Computed values

We ran r2SCAN meta-GGA on AgBiCu2F8 in I422 and found that its mean phonon frequency ⟨ω⟩ for Ag atoms is 94 cm⁻¹, its mean phonon frequency ⟨ω⟩ for Bi atoms is 108 cm⁻¹, its mean phonon frequency ⟨ω⟩ for Cu atoms is 210 cm⁻¹ and its mean phonon frequency ⟨ω⟩ for F atoms is 266 cm⁻¹. When NbRhGa in P-62m is calculated with r2SCAN meta-GGA, the average interband dielectric loss factor ε″ over the 800–2500 nm band is 30. We ran r²SCAN with HSE06's shift on amorphous Si29B27Al25Ge19 oxide (remark: a learned potential made the glass) and found that its calculated band gap energy by the Tauc method is 5.288 eV and its refractive index n at λ = 633 nm is 1.561. We ran HSE06 hybrid DFT on the point defect As_Se (site 1 of 2) in MgCd7Se3Te5 in Cm (1 in 6) and found that its ΔE_sub is 2.4 eV. When Ta5S8 in C2/m (+2.4% biaxial strain in the (100) plane, other dimensions held) is calculated with DFT-LDA, the near-Fermi-level density of states (DOS, window half-width ≈ 0.4 eV) is 0.411 states/eV per atom. We ran r²SCAN+rVV10 with HSE06 band edges on an orthorhombic Ni2Si(001) contact to half-Heusler ZrCoBi(110) (remark: this method failed a lab check: a barrier's change between two metals on one substrate) and found that its Schottky barrier height for electrons is 0.560 eV and its Schottky barrier height for holes is 0.735 eV. When Cs2GeF2Cl4 in I4/mmm is calculated with DFT-LDA (remark: doubtful: it includes the strain energy of another functional's geometry), the formation energy is -2.1 eV/atom. When ScMgRhCu in F-43m is calculated with r2SCAN meta-GGA, the real part of the dielectric function at 633 nm is -5.7 and the ε″(633 nm) is 8.2. When Sr2LaYS4 in P2/m is calculated with r²SCAN+rVV10, the volume is 25 Å³/atom. When Sr2NbMoO6 in Fm-3m is calculated with HSE06 hybrid DFT, the calculated min. direct gap is 1.50 eV. When GaAl7N8 in Cm is calculated with r2SCAN meta-GGA, the average energy of the polar longitudinal-optic modes is 110 meV. When PbCdSe2 in P3m1 is calculated with DFT (PBEsol) (remark: doubtful), the directionally averaged hole effective mass (harmonic mean) is 0.596 m0. We ran r2SCAN meta-GGA on Fr2NaCaF6 in Fm-3m and found that its calculated full band gap of the gapped spin channel is 7.88 eV. When CaMnAl4 in Pmma is calculated with r²SCAN + spin-orbit coupling, the magnetocrystalline anisotropy energy per unit volume is 0.013 MJ/m³, the κ (magnetic hardness) is 0.48, the BH_max limit is 14 kJ/m³ and the magnetization due to electron spin is 0.26 T. When TeSe5 in C2 (at 300 K) is calculated with r²SCAN+rVV10, the a-axis phonon thermal conductivity κph is 0.82 W/m·K, the κL along b is 0.96 W/m·K and the κph ∥ c is 2.9 W/m·K. We ran r²SCAN + spin-orbit coupling on p-type carriers in anatase HfO2 and found that its maximum S²σ/τ at 300 K is 37 ×10¹⁰ W/(m K² s), its maximum S²σ/τ at 600 K is 67 ×10¹⁰ W/(m K² s) and its maximum S²σ/τ at 900 K is 73 ×10¹⁰ W/(m K² s). When Ti2Zn2Ga in Cmmm is calculated with r2SCAN meta-GGA, the small-sphere absorption in water over the 400–700 nm range is 16 μm²/μm³ and the small-sphere absorption in water over the 700–1350 nm range is 4.7 μm²/μm³. We ran r2SCAN meta-GGA on Ca3Pd4Al4 in I-43m and found that its reflectance at 450 nm is 50 %, its reflectance at 550 nm is 62 %, its reflectance at 633 nm is 66 % and its reflectance at 650 nm is 66 %. We ran r²SCAN+rVV10 on the tetragonal SrNb4O6(001)/monoclinic Li3TaO4(001) interface and found that its smallest cross-interface atomic separation is 2.09 Å and its interface dipole potential step ΔV is -0.52 eV. When amorphous Co83Nb12Ta5 is calculated with r2SCAN meta-GGA (remark: a learned potential made the glass; some cells are partly ordered), the vibrational specific heat (harmonic, T = 100 K) is 0.208 kJ/(kg K), the vibrational specific heat (harmonic, T = 150 K) is 0.274 kJ/(kg K), the vibrational specific heat (harmonic, T = 200 K) is 0.307 kJ/(kg K), the vibrational specific heat (harmonic, T = 250 K) is 0.325 kJ/(kg K), the vibrational specific heat (harmonic, T = 300 K) is 0.335 kJ/(kg K) and the vibrational specific heat (harmonic, T = 400 K) is 0.346 kJ/(kg K). We ran r2SCAN meta-GGA on Rb5Np2O8(O2)2 in C2/m and found that its O 2p orbital occupancy per atom is 4.4 and its occupied O 2p band centre relative to EF is -2.93 eV. We ran r2SCAN meta-GGA on MgAg2Au2Ga in Pmc21 and found that its ε2^inter(0.5 eV) is 116, its ε2^inter(0.75 eV) is 78, its ε2^inter(1 eV) is 48, its ε2^inter(1.25 eV) is 27, its ε2^inter(1.5 eV) is 20 and its ε2^inter(2 eV) is 12. When antifluorite Mg2C is calculated with r²SCAN + spin-orbit coupling (remark: The undoped crystal's own electrons and holes change the coefficient by 10 μV/K or more up to 10¹⁸ per cm³ at 900 K, and the second set's often at heavier doping and lower temperature too. Those values hang on the gap, and on giving electrons and holes the same relaxation time. r2SCAN usually makes a gap too narrow. HSE06 gives these bands a gap of 1.39 eV), the undoped Seebeck coefficient at 600 K in the density-of-states scattering model is -918 uV/K and the undoped Seebeck coefficient at 900 K in the density-of-states scattering model is -620 uV/K. We ran DFT-LDA on K2YO6I in Fm-3m (+3% biaxial strain in the (001) plane) and found that its volume is 15 Å³/atom. When FeIrCl6 in P-31c is calculated with r²SCAN + spin-orbit coupling, the orbital moment μL of Fe for spins parallel to the c axis is 0.059 μ_B, the orbital moment μL of Ir for spins parallel to the c axis is 0.030 μ_B, the Fe orbital moment for magnetization along [1 −1 0] is 0.084 μ_B, the Ir orbital moment for magnetization along [1 −1 0] is 0.016 μ_B and the Cl orbital moment for magnetization along [1 −1 0] is 0.004 μ_B. We ran r2SCAN meta-GGA on a-Al0.45Si0.39Sc0.16O1.7 (remark: a learned potential made the glass) and found that its energy of formation per atom is -3.110 eV/atom. We ran r2SCAN meta-GGA on Y2Ir2Si2C in C2/m and found that its wavelength of the reflectance dip is 580 nm and its reflectance at the dip is 38 %. We ran revTPSS on fluorite CdF2 and found that its isotropic modulus of rigidity is 32.0 GPa, its isotropic modulus of elasticity E is 86.9 GPa, its ν (polycrystalline) is 0.358, its second-order elastic constant C11 is 175 GPa, its second-order elastic constant C12 is 65.8 GPa and its second-order elastic constant C13 is 65.8 GPa. Experimentally, CdF2 (Fm-3m) has a shear modulus of 33.01 GPa (fluorite, 295 K, Hill average of single-crystal constants, ultrasonic pulse), a Poisson's ratio of 0.36 (fluorite, 295 K, Hill average of single-crystal constants, ultrasonic pulse), a C11 of 184 GPa (cubic) and a C12 of 66.74 GPa. We ran r²SCAN with HSE06 band edges on the point defect Cl_O in tetragonal Zn2TiO4 (site 8d at 0.02 0.26 0.25) (remark: further charges may be stable) and found that its emission bandwidth at 300 K for hole capture by a center of charge 0 is 0.60 eV. When Ag4Cd2SiGeS8 in Pm (+2% biaxial strain in the (001) plane, other dimensions held) is calculated with Hartree-Fock, the calculated lowest direct band-gap energy E_dir is 8.601 eV. When the point defect Zn_Hg in HgCr2O4 in Fd-3m (1 in 4) is calculated with DFT (PBEsol), the ΔE_sub is -2.4 eV. When MgZn3S4 in P-43m (at 600 K) is calculated with r2SCAN meta-GGA, the lattice thermal conductivity κL is 8.2 W/m·K, the isotopically pure κph is 8.3 W/m·K, the lattice contribution to the thermal conductivity with 100 nm grains is 4.0 W/m·K, the lattice thermal diffusivity (D_lat) is 4.2 mm²/s, the heat capacity at constant volume (Cv) is 1.98 MJ/(m³ K) and the anharmonic linewidth/frequency (heat-capacity-weighted, %) is 3.2.